DFT results

Bi₂Ca₂Ba₂S (I4/mmm) was studied in r2SCAN+rVV10, where its calculated band gap equals 0.79 eV.
UTlO₃Cl (P2₁/m) was studied in HSE, where its calculated band gap equals 3.46 eV.
SnSc₃N (Pm-3m) was studied in r²SCAN, where its calculated band gap equals 0.00 eV.
Within HSE, siliceous ferrierite (SiO₂) (Immm) is found to have a calculated band gap of 7.48 eV. In the lab, SiO2 (phase not stated) shows a band gap of 9.0 eV (300 K).
Within HSE, chalcopyrite AlLiTe₂ is found to have a calculated band gap of 3.12 eV.
Within r2SCAN+SOC, AlTa₃C₂ MAX phase (+1% uniaxial strain along [0001]) is found to have a calculated band gap of 0.00 eV.
Within HSE, K₂[B(OH)₃](C₂O₄) (Pnma) is found to have a calculated band gap of 5.31 eV.
V₄Zn₃CaO₁₂ (P-1) was studied in HSE, where its calculated band gap equals 2.09 eV.
Within r²SCAN, Pd₂Pr₂O₇ (Fd-3m) (remark: 4f levels left out) is found to have a calculated band gap of 0.86 eV.
Within rMS-RPBEl, AsCu₃ (Pm-3m) (at 3 GPa) is found to have a calculated band gap of 0.00 eV.
hexagonal HfB₂ was studied in HSE12s, where its calculated band gap equals 0.00 eV. Experimentally, it has a band gap of 0 eV (a metal, no gap).
tetragonal Na₃PS₄ was studied in PBE0, where its calculated band gap equals 4.17 eV. In experiments on Na3PS4 (P-421c), the band gap is 4.05 eV (powder, UV-vis diffuse reflectance).
ZrO₂ (P4₂/nmc) (+1.5% shear strain between [100] and [001]) was studied in HSE, where its calculated band gap equals 5.72 eV. As measured, unstrained ZrO2 (tetragonal, P42/nmc) has a band gap of 5.8 eV.
Within rev-vdW-DF2, HgCd₇O₈ (Cmmm) is found to have a calculated band gap of 0.00 eV.
famatinite-type In3GaAs4 (I-42m) (-3% uniaxial strain along [001]) was studied in mBJ, where its calculated band gap equals 0.66 eV. Experiment gives unstrained In0.75Ga0.25As (alloy, F-43m) a band gap of 0.57 eV (12 K, band-to-band photoluminescence peak).
1T-ZrTe2 (P-3m1) (-0.8% uniaxial strain along [1-100]) was studied in rev-vdW-DF2, where its calculated band gap equals 0.00 eV.